Simulation summary

r2SCAN+D3(BJ) run on Al4SeS3H4 [P1, #1] finished: volume per atom = 19.5 Å3/atom
r²SCAN run on Ir5In2B4 [Cm, #8] finished: elastic stiffness constant C44 = 62.4 GPa, elastic stiffness constant C66 = 51.1 GPa, elastic stiffness constant C35 = -6.7 GPa
PBEsol run on (100) Pb2SeTe surface [Pmmn, #59], d_slab = 4.4 Å finished: calculated band gap Eg = 0.98 eV; vs experiment: bulk PbSe0.5Te0.5 (alloy, Fm-3m): band gap 0.3 eV (300 K, optical gap)
r²SCAN run on (100) Tl2ZnSiTe4 surface [I-42m, #121], d_slab = 12.5 Å finished: surface ionisation energy = 5.58 eV
PBEsol+D3(BJ) run on AgSbF6 [R-3, #148], under 12 GPa pressure finished: lowest zone-center optical phonon frequency (negative if imaginary) = 51.90 1/cm
r²SCAN run on Ti6IrP2 [P-62m] finished: incompressibility K = 156 GPa
r²SCAN run on HfMn2B2 [I4/mmm] finished: volume per atom = 10.9 Å3/atom
r²SCAN run on ZnIrNbO6 [P4_2nm, #102] finished: Bader partial charge averaged over Zn sites = 1.43 e, Bader partial charge averaged over Ir sites = 2.13 e, Bader partial charge averaged over Nb sites = 2.88 e, Bader partial charge averaged over O sites = -1.07 e
HSE06 run on TaVCu6Zn4 [I4/mmm, #139], strained +3.6% in shear between [110] and [001] finished: average DOS within approximately ±0.4 eV of the Fermi level = 0.354 states/eV per atom, strain energy per atom = 5.323 meV per atom, stress in shear = 3.559 GPa
HSE06 run on Nd2Mo4O15 [P-1, #2] finished: theoretical density = 4.62 g cm⁻³, ΔE vs. competing phases = 12 meV per atom
r2SCAN+rVV10 run on amorphous silicon lanthanum aluminum oxynitride (La/(Si+La+Al) = 0.28, Al/(Si+La+Al) = 0.05, N/(N+O) = 0.19) (remark: a learned potential made the glass) finished: mass per unit volume = 3.78 g cm⁻³
r²SCAN run on CaBiRhO6 [P-31c, #163] finished: AFM ordering temperature (TN) = 204 K, mean-field ordering temperature = 406 K, Curie-Weiss temperature θCW = 401 K, magnon bandwidth = 168 meV
r²SCAN run on ScZrN2 [I41/amd] finished: theoretical density = 5.83 g cm⁻³, ΔE vs. competing phases = -5 meV per atom, cohesive energy (E_coh) = 6.93 eV/atom, density of states at the Fermi level = 0.24 per eV per atom
r2SCAN+rVV10 run on RbCaGeBr5 [C2/c, #15] finished: mean Bader atomic volume of rubidium = 28.3 Å3, mean Bader atomic volume of calcium = 14.0 Å3, mean Bader atomic volume of germanium = 20.3 Å3, mean Bader atomic volume of bromine = 40.8 Å3
r²SCAN run on Ag3TaSSe3 [R3m, #160], neutral silver self-interstitial, 32-atom supercell (remark: doubtful: the result may have an error that comes from the set-up or the analysis) finished: maximum host-atom displacement = 3.012 Å
r2SCAN+rVV10 run on LaH2I [P-3m1, #164] finished: energy above hull (E_hull) = 0.0 meV per atom, cohesive energy (E_coh) = 3.71 eV/atom, theoretical density = 5.35 g cm⁻³, ΔHf (incl. SOC) = -1.112 eV/atom